Measured properties

formula, source, cell volume V [Å³]
"LaSi (Pnma, 8 atoms per cell, diffraction)", lab-measured, 201.3
"CsTe2O6 (Fd-3m, 72 atoms per cell, 233 K, diffraction)", lab-measured, 1099
"C11H8FN3O (Pc, Z = 2, 173 K, diffraction)", lab-measured, 477.9
"GdAlSi (LaPtSi-type body-centred tetragonal, I41md, 12 atoms per cell, 300 K, synchrotron powder XRD)", lab-measured, 245.6